Within PBEsol, Ce₂FeGe₄ (Amm2) (under uniaxial strain of -2% in the [100] direction) is found to have a lattice parameter a of 4.037 Å, a cell length b of 4.168 Å, a cell length c of 16.02 Å, a ρ of 7.718 g/cm³, a mean nearest-neighbour distance of 2.554 Å and a shortest bond length from Fe to its first coordination sphere of 2.303 Å.

Within r²SCAN, Ir$_2$Si (Fm$\bar{3}$m, no. 225) is found to have a lattice parameter a of 5.620 Å, a ρ of 15.44 g/cm³ and a mean nearest-neighbour distance of 2.433 Å. Experiment gives Ir2Si (Pnma) a density of 17.066 g/cm³ (X-ray).

Within HSE06, Al$_5$PSb$_4$ (I$\bar{4}$, no. 82) (under an applied pressure of 3 GPa) is found to have a lattice parameter a of 9.377 Å, a cell length c of 5.937 Å, a ρ of 4.154 g/cm³, a mean nearest-neighbour distance of 2.491 Å, a shortest bond length from P to its first coordination sphere of 2.365 Å and a largest P–ligand distance in the first coordination shell of 2.365 Å.

Within r²SCAN, In2SnBi2 (C2/m) (-0.5% biaxial strain in the (100) plane) is found to have a lattice parameter a of 9.165 Å, a cell length b of 5.906 Å, a cell length c of 11.50 Å, a ρ of 8.612 g/cm³, a mean nearest-neighbour distance of 3.170 Å and a shortest bond length from Sn to its first coordination sphere of 3.094 Å.

Within PBEsol, RbBi2 (Fd-3m) is found to have a lattice parameter a of 9.494 Å. In experiments on it, a = 9.609 Å (C15).

Within r²SCAN, Lu6TaO12 (R-3) (-3% biaxial strain in the (0001) plane) is found to have a lattice parameter a of 9.340 Å, a cell length c of 9.322 Å, a ρ of 10.06 g/cm³, a mean nearest-neighbour distance of 2.067 Å, a shortest bond length from Lu to its first coordination sphere of 2.116 Å and a largest Lu–ligand distance in the first coordination shell of 2.478 Å.

Within r²SCAN, substitutional Si on the Ge site in CoIrFe$_4$Ge$_2$ (P$\bar{4}$m2, no. 115) (1-in-8 replacement) is found to have a lattice parameter a of 4.067 Å, a cell length c of 5.872 Å, an average distance from the impurity site to the 14 nearest atoms of 2.653 Å and a relative change in volume per atom of -0.653 %.

Hg$_4$CdZnS$_2$Se$_4$ (Cm, no. 8) was studied in r²SCAN, where its lattice parameter a equals 7.337 Å, its cell length b equals 12.75 Å, its cell length c equals 6.931 Å, its ρ equals 6.965 g/cm³, its mean nearest-neighbour distance equals 2.512 Å and its conventional unit cell angle β equals 90.14 deg.

PtPdFeMg (Pmmm, no. 47) was studied in r²SCAN, where its lattice parameter a equals 3.557 Å, its cell length b equals 5.812 Å, its cell length c equals 11.40 Å, its ρ equals 10.76 g/cm³ and its mean nearest-neighbour distance equals 2.674 Å.

Substitutional Te on the I site (next to 1 Bi, 4 I, 4 O and 4 Y) in a sheet of BiYO$_2$I$_2$ (1-in-8 replacement) was studied in r²SCAN, where its lattice parameter a equals 3.950 Å, its distance between the outermost atomic planes equals 6.232 Å, its average distance from the impurity site to the 13 nearest atoms equals 3.739 Å and its relative change in area per atom equals -1.023 %.

Within HSEsol, cubic Laves phase Pt$_2$Pr is found to have a lattice parameter a of 7.704 Å. In experiments on Pt2Pr (Fd-3m), a = 7.711 Å (MgCu2 type).

Within HSE06, substitutional Au on the Zn site (site 2 of 2) in wurtzite-derived WZn$_3$N$_4$ (1-in-12 replacement) is found to have a lattice parameter a of 6.529 Å, a cell length b of 5.698 Å, a cell length c of 5.377 Å, an average distance from the impurity site to the 4 nearest atoms of 2.247 Å and a relative change in volume per atom of 1.691 %.

silicon dioxide (Ibam, no. 72) (biaxial ε$_∥$ = -3.6%, (010) plane) was studied in r²SCAN, where its lattice parameter a equals 4.675 Å, its cell length b equals 10.93 Å, its cell length c equals 8.608 Å, its ρ equals 2.721 g/cm³, its mean nearest-neighbour distance equals 1.603 Å and its shortest bond length from Si to its first coordination sphere equals 1.599 Å. When unstrained SiO2 (hexagonal) is measured, the density is 2650 kg/m³ (298 K).

CdMg$_2$CaO$_4$ (Cmmm, no. 65) (biaxial ε$_∥$ = +1.5%, (001) plane) was studied in r²SCAN, where its lattice parameter a equals 6.481 Å, its cell length b equals 9.211 Å, its cell length c equals 3.191 Å, its ρ equals 4.622 g/cm³, its mean nearest-neighbour distance equals 2.272 Å and its shortest bond length from Mg to its first coordination sphere equals 2.274 Å.

NaBaP3O9 (P212121) was studied in PBEsol, where its lattice parameter a equals 5.797 Å and its cell length c equals 12.317 Å. In the lab, NaBaP3O9 (P212121) shows a = 5.785, b = 11.055, c = 12.278 Å (diffraction, on the paper's own axes).

Within HSE06, AlSc$_2$N$_3$ (I4/mmm, no. 139) (ε_[001] = +1.5%, uniaxial) is found to have a lattice parameter a of 3.099 Å, a cell length c of 13.18 Å, a ρ of 4.169 g/cm³, a mean nearest-neighbour distance of 2.112 Å, a shortest bond length from Al to its first coordination sphere of 2.094 Å and a largest Al–ligand distance in the first coordination shell of 2.191 Å.